At the r2SCAN+rVV10 level, Cu₂CdGeTe₄(001) covered by IrAs₃(100) shows an interfacial work of separation of 0.798 J/m2, a minimum interfacial distance of 2.40 Å and an interface dipole potential of 0.717 eV.
According to WC, AgCu₅ (space group Pmmm, #47) (remark: doubtful: it includes the strain energy of another functional's geometry) has a formation enthalpy of 0.06 eV/atom.
According to r2SCAN with independent particles and HSE06's gap, at 450 nm, PbBi₂MgTi₂O₉ (space group P3c1, #158) (gap: HSE06, wavelength: 450, thickness: 500) has a sub-direct-gap refractive index n(450 nm) of 2.56 and a birefringence at 450 nm (if below the direct band gap) of 0.149.
According to r2SCAN+U, BaLaCrO₄ (space group I4mm, #107) (temperature: 300 K) has a cutoff frequency for 50% of the phonon heat transport of 53 cm^-1 and a cutoff frequency for 90% of the phonon heat transport of 299 cm^-1.
At the PBEsol + SOC level, Hf₃B₄ (space group Immm, #71) shows a λ of 0.26, a proportion of the total e-ph coupling strength λ carried by the three lowest-lying branches of 31 %, a superconducting transition temperature of 0.00 K, an anisotropic T_c of 0.00 K, a phonon-enhanced Sommerfeld coefficient of 7.1 mJ/(K² mol of formula units) and a Fermi-level density of states g(E_F) summed over spin of 0.34 per eV per atom.
According to revPBE+D3, Pd₂ZrGa (space group Fm-3m, #225) has a formation enthalpy of -0.76 eV/atom.
Experiment gives LaI3 (Cmcm) a density of 5.63 g/cm³. At the r2SCAN+rVV10 level, lanthanum(III) iodide (LaI₃) (space group Cmcm, #63) shows a shear modulus of 11.9 GPa, a Young's modulus E of 30.0 GPa, a Poisson ratio (ν) of 0.26, a D_calc of 5.52 g/cm^3, a bulk modulus of elasticity of 18.2 GPa and an A_U of 1.3.
According to r²SCAN, YAl2Si2 (space group P-3m1) has a magnetic moment per atom of 0.00 μB per atom.
At the LDA level, Ti2Ge3C5 (space group R3m) (remark: doubtful: it includes the strain energy of another functional's geometry) shows a formation enthalpy of 0.23 eV/atom.
At the r²SCAN level, the (11-2) surface of KCu2H3Se2O10 (space group C2/m) (ending in half a plane of O over O (out of HO2), KSe (out of KCuHSe2O2), O (out of HO2), half a plane of O and Cu, from the bulk band edges) shows an E_vac − E_CBM of 5.49 eV.
According to PBEsol+DMFT, NbMn₈Ni₃ (space group P3m1, #156) has a highest long-lived on-site d-electron moment in the paramagnetic (PM) phase of 0.684 μ_B, a maximum equal-time d-shell moment of 2.122 μ_B and an effective mass enhancement of 1.698.
At the r²SCAN level, CrNb9O6 (space group P4mm) shows a site magnetic moment (max.) of 3.18 μ_B, a μ_0M of 0.00 T, a magnitude of the spin polarisation P at the Fermi energy of 0.00 % and a FM stabilisation energy against the most favourable competing order of -11.2 meV per magnetic atom.
According to r²SCAN, AgPtInO4 (space group Imma) has an elastic tensor component C44 of 42.3 GPa, an elastic tensor component C55 of 44.5 GPa and an elastic tensor component C66 of 23.4 GPa.
At the r²SCAN level, Ba₄SrZn (space group P4/mmm, #123) shows a N(E_F) of 0.62 per eV per atom.
At the r2SCAN + SOC level, SrCaGe (space group Pnma, #62) (remark: The undoped crystal's own electrons and holes change the coefficient by 10 μV/K or more up to 10¹⁸ per cm³ at 600 K and up to 10¹⁹ at 900 K, and the second set's often at heavier doping and lower temperature too. Those values, of which some even have their sign reversed, hang on the gap, and on giving electrons and holes the same relaxation time. r2SCAN usually makes a gap too narrow) shows a σ/τ at zero doping and T = 600 K of 0.0062 ×10¹⁸ per Ω m s and a σ/τ at zero doping and T = 900 K of 0.12 ×10¹⁸ per Ω m s.
As measured, YSb (Fm-3m) has a volume of 29.28 Å³/atom (diffraction). At the HSE06+D3 level, rock-salt yttrium monoantimonide shows a mean atomic volume of 28.1 Å³ per atom.
According to r2SCANh, Ca₇Sn₁₆TaO₃₂ (space group P1, #1) has a D_calc of 5.58 g/cm^3 and an energy above the lowest-energy combination of other phases of 180 meV/atom.
At the HSE06 level, ScCuSi (space group P2₁/m, #11) shows a theoretical energy band gap of 0.00 eV.
According to r2SCAN shifted to the HSE06 gap, Na₃SmY₂S₆ (space group C2/m, #12) has an index of refraction at 589 nm for light polarized perpendicular to the ab-plane of 2.22, a RI at 589 nm (along b) of 2.36 and a refractive index n along [100] at λ = 589 nm of 2.36.
At the r²SCAN level, Ca3Cu7Ga2 (space group R-3m) shows a V_zz(Ga) of -5.16 ×10²¹ V/m², a η of the EFG at Ga of 0.00, a Ga quadrupolar coupling constant C_Q (absolute value) of 21.3 MHz and a max. NQR freq. (Ga) of 10.7 MHz.
According to PBEsol, ordered Rb₀.₅Na₀.₅IO₃ (space group Pm, #6) has an electron effective mass of 0.41 m_e.
In the lab, Ni2HfAl (Fm-3m) shows a formation enthalpy of -232.8 kJ/mol (high-temperature direct synthesis calorimetry). At the r2SCAN+D4 level, L21 Ni₂HfAl shows a formation enthalpy of -0.63 eV/atom.
At the r²SCAN level, Sc₄TeS₂ (space group Cmcm, #63) shows a bulk modulus of 89 GPa.
At the r²SCAN level, Pd5Cu5Ag2 (space group P-1) shows a N_4d(E_F) of Pd in states/(eV·Pd atom) of 0.34, a N_3d(E_F) of Cu in states/(eV·Cu atom) of 0.10 and a N_4d(E_F) of Ag in states/(eV·Ag atom) of 0.047.